Computed values

Ziman's formula (on r²SCAN's electron-phonon coupling, with PBEsol's spin-orbit correction) gives ReTcB4 (Pmma) a rise of the phonon-limited resistivity with temperature at 300 K in r2SCAN, with any correction for spin-orbit coupling of 0.468 % per K.
PBEsol gives ZrRhAs (F-43m) a theoretical band gap of 1.33 eV.
r²SCAN+rVV10 predicts that Zr(0001) (P6_3/mmc) on top of BN(111)B (F-43m), lattice match 2 (remark: this method failed a lab check: work of separation) has a work of separation of 5.12 J/m².
r²SCAN predicts that Ba2TiSnO6 (Fm-3m) has an energy above hull of 0.0 meV/atom, a cohesive energy of 5.84 eV/atom, a density of 6.66 g/cm³ and a formation energy with spin-orbit coupling of -2.936 eV/atom.
r²SCAN+SOC gives electrons in the conduction band of Al5P3Se3 (Pmm2) a highest power factor over relaxation time (with a coefficient of at least 100 microvolt per K, 300 K) of 4.9 ×10¹⁰ W/(m K² s) and a highest power factor over relaxation time (with a coefficient of at least 100 microvolt per K, 600 K) of 19 ×10¹⁰ W/(m K² s).
PBEsol gives MnFe4Al3 (P4/mmm) ([001] axis strained uniaxially by -2%) a largest spin moment on one atom of 1.767 μB, an energy relative to the unstrained cell of 3.096 meV/atom and a uniaxial stress, positive in tension of -4.389 GPa.
r²SCAN predicts that ScFe4Zn (F-43m) has a field gradient Vzz (Sc) of 0.00 ×10²¹ V/m², a field gradient Vzz (Fe) of -8.23 ×10²¹ V/m², a field gradient's asymmetry (Fe) of 0.00 and a field gradient Vzz (Zn) of 0.00 ×10²¹ V/m².
r²SCAN gives MnPd4Pt (Cmmm) a site moments (Mn) of 4.14 μB and a site moments (Pt) of 0.36 μB.
r²SCAN+U gives CoPa2SnO8 (Cmmm) a distance to the next valence band of its spin of 0.00 eV.
r²SCAN predicts that BaAl2O4 (P2_12_12_1) has a volume of 14.9 Å³/atom. In experiments on BaAl2O4 (P6322), the volume is 14.82 Å³/atom (diffraction).
r²SCAN gives TaNb4C4N (C2/m) a density of 9.16 g/cm³, a cohesive energy of 7.65 eV/atom and a states at Fermi level of 0.36 per eV per atom.
PBEsol predicts that ZrSn (Cmcm) has a formation energy of -0.54 eV/atom.
PBEsol predicts that W2PtPd3 (Pmm2) has a bulk modulus of 284 GPa.
r²SCAN gives Ca3Rh2Ge4 (C2/m) an interband ε2 (0.5 eV) of 37, an interband ε2 (0.75 eV) of 29, an interband ε2 (1 eV) of 28, an interband ε2 (1.25 eV) of 22, an interband ε2 (1.5 eV) of 16 and an interband ε2 (2 eV) of 16.
HSE06 predicts that L12 TiIr3 (Pm-3m) (at 2 GPa) has a theoretical band gap of 0.00 eV.
r²SCAN predicts that MnCoRuGa (F-43m) has a unscreened plasma energy of free electrons of 3.10 eV, a lowest plasmon of 15.52 eV, a sunlight absorbed by an opaque piece of 45 %, a daylight through a 10 nm film of 17 % and a mean interband ε2 from 800 to 2500 nm of 31.
r²SCAN+U gives KMn(SO4)2 (C2/m) an energy above hull of 0.0 meV/atom and a density of 2.83 g/cm³.
N12 gives ordered BaNiSi1.5Ge0.5 (Pm) a density of states within about 0.4 eV of the Fermi level of 0.597 states/eV per atom.
r²SCAN predicts that LaY2NpO8 (P2/m) has a field gradient Vzz (La) of -14.4 ×10²¹ V/m², a field gradient's asymmetry (La) of 0.53, a quadrupole coupling size (La) of 71.6 MHz, a highest NQR line (La) of 14.9 MHz, a field gradient Vzz (Y) of 7.30 ×10²¹ V/m² and a field gradient's asymmetry (Y) of 0.76.
r²SCAN gives the (100) surface of B20 RuGe (P213) (ending in Ru over Ge) a work function of 4.60 eV.
r²SCAN predicts that FeB (P-6m2) (+0.75% biaxial strain in the (11-20) plane) has a lowest optical phonon at the zone centre (negative if imaginary) of 556.6 cm⁻¹.
r²SCAN+SOC gives ZrGeTe4 (Cmc21) (remark: The undoped crystal's own electrons and holes change the coefficient by 10 μV/K or more up to 10¹⁹ per cm³ at 600 K and up to 10¹⁹ at 900 K, and the second set's often at heavier doping and lower temperature too. Those values, of which some even have their sign reversed, hang on the gap, and on giving electrons and holes the same relaxation time. r2SCAN usually makes a gap too narrow. HSE06 gives these bands a gap of 0.62 eV) a undoped Seebeck coefficient (300 K) of -40 μV/K, a undoped Seebeck coefficient (600 K) of -47 μV/K and a undoped Seebeck coefficient (900 K) of -27 μV/K.
PET-OMat-S (machine-learned potential) gives Ca2CoAu3 (C2/m) an elastic Debye temperature of 173.6 K.
r²SCAN gives Ca6AlN5 (P6_3/mcm) an elastic constant (C11) of 156 GPa, an elastic constant (C12) of 56.7 GPa, an elastic constant (C13) of 29.9 GPa, an elastic constant (C33) of 167 GPa and an elastic constant (C44) of 16.7 GPa.